Computed values

With rSCAN, we obtain for SrFeCoSi2 (I-4m2) (+1.5% biaxial strain in the (001) plane) a calculated VBM–CBM gap of 0.00 eV.
With r²SCAN, we obtain for B6P (R-3m) (evaluated at temperature T = 600 K) a wavenumber below which modes carry 50% of the heat in a polycrystal with 100 nm grains of 247 cm⁻¹ and a wavenumber below which modes carry 90% of the heat in a polycrystal with 100 nm grains of 470 cm⁻¹.
With r²SCAN, we obtain for Au4Cs5I (P4/mmm) a mean atomic volume of 41.1 Å^3/atom.
Calculations on Cu7O3 (Cmce) with r²SCAN yield a crystal density of 6.60 g/cc, a signed distance to the hull of all other phases (positive above) of 51 meV/atom and a cohesive energy of 3.99 eV/atom.
Calculations on MnCu2Ge (P4/mmm) with r²SCAN yield a magnitude of the Mn quadrupole coupling constant of 14.9 MHz, a highest NQR transition frequency for Mn of 4.48 MHz, an EFG Vzz (Ge) of 7.41 ×10²¹ V/m², a η of the EFG at Ge of 0.00, a magnitude of the Ge quadrupole coupling constant of 35.1 MHz and a highest NQR transition frequency for Ge of 5.85 MHz.
Calculations on BaCaAu2AsP (C2/m) with PET-OMAD-S (machine-learned potential) yield a polycrystalline shear modulus in the Voigt-Reuss-Hill approximation of 36.97 GPa, a VRH Young's modulus of 93.45 GPa, a maximum zone-centre phonon frequency ω_max of the modelled cell of 277.8 cm⁻¹, an alloy formation enthalpy from the P-3m1 parent compounds BaCaAu2As2 and BaCaAu2P2 of 0.769 meV/atom, a Hill-averaged Poisson ratio of 0.264 and a longitudinal sound velocity vl (polycrystalline) of 3.782 km/s.
With r2SCAN+rVV10, we obtain for CsHICl (Pm) an E_hull of 49 meV/atom, a cohesive energy of 2.66 eV/atom, a crystal density of 3.17 g/cc and an E_form (SOC) of -1.179 eV/atom.
With r2SCAN+rVV10, we obtain for CeLaLi2Se4 (P2/m) a distance between the nearest lithium and selenium atoms of 2.89 Å, a distance between the nearest cerium and selenium atoms of 2.97 Å and a distance between the nearest lanthanum and selenium atoms of 2.99 Å.
Calculations on K4La3PuO8 (R-3m) with r²SCAN yield an unsigned on-site spin magnetic moment (Pu, w/ SOC) of 4.23 Bohr magnetons and a total spin moment (SOC included) of 4.85 μB per formula unit.
Calculations on GaLa2N3 (C2/c) (evaluated at temperature T = 600 K) with r²SCAN yield an a-axis phonon thermal conductivity κph of 1.6 W/(m K), a κL along b of 1.6 W/(m K) and a lattice thermal conductivity along the c axis of 1.7 W/(m K).
With HSE06, we obtain for TiZrO4 (Pca21) a calculated minimum direct energy gap of 4.77 eV, a calculated energy gap including spin-orbit interaction of 4.77 eV, a crystal density of 5.20 g/cc and a signed distance to the hull of all other phases (positive above) of 20 meV/atom. Experiment gives TiZrO4 (alloy, Pbcn) a band gap of 3.65 eV (diffuse reflectance at room temperature). Experiment gives TiZrO4 (orthorhombic, Pbcn) a density of 5.15 g/cm³ (theoretical density from unit cell).
Calculations on Al2MgSe4 (I-42m) with r2SCAN and r2SCAN+rVV10 yield a highest LO frequency of the IR-active modes of 439 cm⁻¹.
With r²SCAN, we obtain for InNi6As (P4/mmm) an E_f of -0.10 eV/atom.
Calculations on Ga substituting for Fe (next to 6 Fe, 2 Ni and 4 Pt) in Fe3Pt2Ni3 (P4mm) (1 in 12) with PBEsol yield a DOS near EF (about ±0.4 eV) of 0.996 states/eV per atom, a spin polarisation near the Fermi level of -39.79 %, a total magnetization of the cell of 40.45 Bohr magnetons and a largest single-site spin moment (m_max) of 2.878 Bohr magnetons.
Calculations on VK2Cl6 (Pnnm) with r2SCAN+U+rVV10 shifted to the HSE06 gap yield a refractive index along the a axis at 589 nm of 2.09, a refractive index nb at 589 nm of 2.05 and a refractive index along the c axis at 589 nm of 1.97.
With r2SCAN+rVV10, we obtain for the (0001) surface plane of GaTe (R-3m) a VBM depth below vacuum of 5.10 eV. As measured, GaTe (C2/m) has a surface ionisation energy of 4.95 eV.
Calculations on LiPuNb2N4 (P2/m) with r²SCAN yield a distance between the nearest niobium and nitrogen atoms of 2.15 Å, a distance between the nearest lithium and nitrogen atoms of 2.25 Å and a distance between the nearest plutonium and nitrogen atoms of 2.32 Å.
With PBEsol+DMFT, we obtain for Nb6PdGa (Pm-3) a largest paramagnetic-state d-shell local moment at long times of 0.200 Bohr magnetons, a max. instantaneous d moment of 1.748 Bohr magnetons and a m*/m_band of 1.160.
With r2SCAN+rVV10, we obtain for Ga2Th2Te (R-3m) a Bader partial charge averaged over Th sites of 1.54 e, a Bader partial charge averaged over Ga sites of -0.88 e and a Bader partial charge averaged over Te sites of -1.32 e.
With r2SCAN + SOC, we obtain for LiGe (I41/a) (remark: The undoped crystal's own electrons and holes change the coefficient by 10 μV/K or more up to 10²⁰ per cm³ at 300 K, up to 10²⁰ at 600 K and up to 10²⁰ at 900 K, and the second set's often at heavier doping and lower temperature too. Those values, of which some even have their sign reversed, hang on the overlap, and on giving electrons and holes the same relaxation time. r2SCAN can close a real gap. HSE06 gives these bands no gap) an intrinsic Seebeck coefficient at 300 K of -3 μV K⁻¹, an intrinsic Seebeck coefficient at 600 K of -3 μV K⁻¹ and an intrinsic Seebeck coefficient at 900 K of 2 μV K⁻¹.
Calculations on Sn5BiSe6 (C2/m) with r2SCAN+rVV10 yield a worst-axis ρ0λ of 48.3 ×10⁻¹⁶ Ω m².
With r2SCAN with HSE06 band edges, we obtain for a potassium self-interstitial (K_i) in ScKO2 (R-3m) (remark: further charges may be stable) a zero-phonon line for hole capture in charge state 0 of 4.88 eV, a lattice reorganization energy λ (h⁺ capture, initial q = 0) of 0.95 eV, an avg. phonon energy (h⁺ capture at q = 0) of 59 meV, a lower-bound Huang-Rhys factor for capture of a hole by the defect with charge 0 of 16.0, a classical NMP hole-capture barrier (initial charge state 0) of 4.07 eV and a photoluminescence peak energy for radiative recombination of a valence-band hole with the defect in charge state 0 of 3.93 eV.
Calculations on the (112) surface plane of ZnMgTe2 (P-4m2) with r²SCAN yield a γ_surf of 0.34 J/m^2.
Calculations on BaYAgTe2S (Cmcm) with r2SCAN+rVV10 yield a mean onsite force constant of the silver atoms of 57 N/m, a mean onsite force constant of the barium atoms of 60 N/m, a mean onsite force constant of the yttrium atoms of 91 N/m, a mean onsite force constant of the tellurium atoms of 88 N/m and a mean onsite force constant of the sulfur atoms of 87 N/m.